Sr9Cu2Zn4O14 in C2/m, monoclinic, nitrogen incorporated on the oxygen sublattice, on the 4i (0.08, 0, 0.59) site
functional: r2SCAN with HSE06 band edges
number of unpaired electrons (q = +2): 1
number of unpaired electrons (q = +1): 0.00
number of unpaired electrons (q = 0): 1
number of unpaired electrons (q = -1): 0.00

cotunnite-type europium(II) chloride
functional: r2SCAN+rVV10
B_0: 42 GPa

2H-molybdenum disulphide
functional: r2SCAN + SOC
remark: The undoped crystal's own electrons and holes change the coefficient by 10 μV/K or more up to 10¹⁸ per cm³ at 900 K, and the second set's often at heavier doping and lower temperature too. Those values hang on the gap, and on giving electrons and holes the same relaxation time. r2SCAN usually makes a gap too narrow. HSE06 gives these bands a gap of 1.46 eV
undoped conductivity σ along lattice vector a divided by scattering time τ at 600 K: 0.00054 ×10¹⁸ per Ω m s
undoped conductivity σ along lattice vector a divided by scattering time τ at 900 K: 0.027 ×10¹⁸ per Ω m s
undoped electrical conductivity over relaxation time along the c axis at 600 K: 0.00039 ×10¹⁸ per Ω m s
undoped electrical conductivity over relaxation time along the c axis at 900 K: 0.019 ×10¹⁸ per Ω m s

HfMn2AsP in P4/mmm, tetragonal
functional: PBEsol+DMFT
largest lasting magnetic moment of any d shell in the paramagnetic regime: 0.378 μB
largest instantaneous d-shell magnetic moment: 1.882 μB
mass enhancement m*/m: 1.402

Zn0.5Mg0.5S0.125Se0.875/In0.0625Al0.9375As on GaAs(110)
functional: HSE06 + SOC
remark: this method failed a lab check: barrier for electrons
band offset CBM(second layer) − CBM(first layer): -0.029 eV

amorphous Ta28.57O71.43 (at.%), aluminum incorporated on the tantalum site, site average
functional: r2SCAN
remark: the same calculation in HSE06 failed its lab check; a learned potential made the glass
transition level ε(0/-) measured from the VBM: 1.16 eV
transition level ε(-/2-) measured from the VBM: 0.58 eV
transition level ε(0/2-) measured from the VBM: 0.87 eV

Ca3AgAu2 in Cmmm, orthorhombic
functional: r2SCAN
color coordinate L*: 79
CIELAB a* (+ red, − green): -2
CIE b*: 9
C* (CIELAB color): 9

2H-MoTe2 in P63/mmc
functional: r2SCAN+rVV10 shifted to the HSE06 gap
calculated energy difference ΔE (absorption onset minus band gap): 0.22 eV
threshold energy for direct absorption of 10 per micrometer: 1.59 eV
589 nm absorption coefficient due to k-conserving transitions: 29 per μm
ideal solar cell efficiency η (thickness L = 0.5 μm, direct absorption): 26.5 %

ScGaO3 in P63cm
functional: HSE06
calculated E_gap: 5.0 eV

RbRuS2 in C2/c, at 4.5 GPa
functional: PBEsol
remark: doubtful: the average over energy may be far from the value at the Fermi level itself, and can even change the other way
D(E) averaged from about 0.2 eV below to about 0.2 eV above E_F: 0.530 states/eV per atom

antimony(III) telluride (Sb2Te3) in P2_1/m, monoclinic
functional: PBEsol
lowest Γ-point phonon frequency excluding acoustic modes (imaginary reported as negative): 33.08 1/cm
lattice thermal conductivity (κ_xx + κ_yy + κ_zz)/3 at room temperature: 0.997 W m⁻¹ K⁻¹
directionally averaged lattice thermal conductivity at room temperature without isotope scattering: 0.999 W m⁻¹ K⁻¹
experiment: Sb2Te3 (tetradymite, R-3m): thermal conductivity = 2.4 W/(m K) (300 K)

YBiO4 in C2/c, holes
functional: HSE06 + SOC
max. power factor/τ (T = 300 K): 9.5 ×10¹⁰ W/(m K² s)
max. power factor/τ (T = 600 K): 23 ×10¹⁰ W/(m K² s)
max. power factor/τ (T = 900 K): 30 ×10¹⁰ W/(m K² s)

Al2TiCl8 in C2/c, monoclinic
functional: r2SCAN+U+rVV10
Weiss temperature: -3.1 K

EuGa in C2/m, (100) surface, ending in Eu over Eu and 2 Ga
functional: r2SCAN
WF: 2.6 eV

AlGaN2(000-1)–PdCoO2 interface
functional: r2SCAN
interfacial energy γ: -2.75 J m-2

NaNbSeS in P6_3mc, hexagonal
functional: r2SCAN
ab-plane hole mass: 0.82 m₀
effective mass of holes in the c direction: 0.55 m₀

barium titanium selenide (BaTiSe3) in C2/m, monoclinic
functional: r2SCAN+rVV10
calculated E_gap: 0.0 eV
experiment: BaTiSe3 (P31c): band gap = 0.2 eV (lowest absorption edge in polarised infrared transmission)

Al5C3N in P6_3mc, hexagonal, (0001) biaxial strain, ε = +1%
functional: HSE06
calculated lowest direct band-gap energy E_dir: 2.542 eV

La4CuZnRh2O12 in P-1, triclinic
functional: r2SCAN
V/N: 12 A^3/atom

Cu3Au-type VPt3, -3% strain applied along the [001] axis
functional: HSE06
lowest Γ-point phonon frequency excluding acoustic modes (imaginary reported as negative): 116.2 1/cm

Tm2MoO6 in C2/c, monoclinic
functional: HSE06
remark: 4f levels left out
calculated smallest valence-to-conduction band separation at the same k-point: 3.29 eV

BeHfSi in P6_3/mmc, hexagonal, tin incorporated on the silicon sublattice, substituted fraction x = 1/24
functional: AM05
calculated E_LUMO − E_HOMO: 0.000 eV

Ag2SeF6 in P4_2/mnm, tetragonal, silver vacancy
functional: r2SCAN with HSE06 band edges
remark: further charges may be stable; By its imaginary polar vibration the perfect crystal would distort at 0 K, and these numbers are for the undistorted form; Its formation energy is below zero at every Fermi level, so either the crystal takes up this defect in bulk, or a competing phase that would limit it isn't listed
zero-phonon line for electron capture in charge state 0: 2.04 eV
classical NMP barrier (e⁻ capture, initial charge state 0): 0.21 eV
E_em (radiative e⁻ capture, initial charge 0): 0.95 eV
emission linewidth at room temperature for electron capture by the 0 charge state: 0.64 eV

chalcostibite copper antimony disulfide in Pnma, orthorhombic, [100] axis strained by +3.6%, remaining dimensions unchanged
functional: PBEsol
lowest Γ-point phonon frequency excluding acoustic modes (imaginary reported as negative): 34.22 1/cm